Computed values

CaAu₂Zn₅ (010) [Immm], 11.1 Å thick by SevenNet-l3i5 (machine-learned potential) → E_surf 0.68 J m⁻²
AlVO₃ [Pnma] by r2SCAN+U → hole effective mass along the a axis 4.0 mₑ, hole mass along the b-axis 4.7 mₑ, effective mass of holes in the c direction 8.6 mₑ
CdMg3Te4 [Pmm2] by HSE06 hybrid DFT → computed energy gap 2.72 eV; vs expt.: CdMg3Te4 (alloy, F-43m): band gap = 2.8 eV (film)
Ba₃CeTh₂P₆ [C2/m] by r2SCAN+rVV10 → energy above hull (E_hull) 13 meV atom⁻¹, cohesive energy (E_coh) 5.29 eV/atom, mass density 5.66 g/cm3, ΔEf with SOC -1.542 eV/atom
LuScAu₂O₆ [P2/m], +3% equibiaxial strain in (100) by mBEEF → volume per atom 14.1 Å3/atom
Ti10In3Sb3 [P-62m] by r2SCAN meta-GGA → CIELAB lightness 76, a* (CIELAB colour) 2, yellowness (b*) 8, CIELAB chroma C* 9
LaMg₂SnGe [I4mm] by r2SCAN meta-GGA → ε′(633 nm) 1.1, absorptive part ε2 of the complex permittivity for 633 nm light 20
Fe₃Pt [Fm3̄m] by r2SCAN meta-GGA → formation energy from the elements -0.18 eV/atom
NaLiInBr₃ [P2₁/m] by r2SCAN+rVV10 → electron effective mass m* 0.62 mₑ
cubic NbRuSb(100)/defect chalcopyrite ZnIn₂Te₄(100) by r2SCAN+rVV10 with HSE06 band edges → VBO (NbRuSb relative to ZnIn₂Te₄) 0.04 eV, CBO (NbRuSb relative to ZnIn₂Te₄) -0.42 eV
PdAu4Ag3 [I4/mmm], -1.2% biaxial strain in the (001) plane by EAM (force field) → strain energy 1.793 meV atom⁻¹, mean biaxial stress (tension positive) -1.501 GPa
Mg₂Mn₃O₈ [C2/m] by r2SCAN meta-GGA → volume per atom 10.0 Å3/atom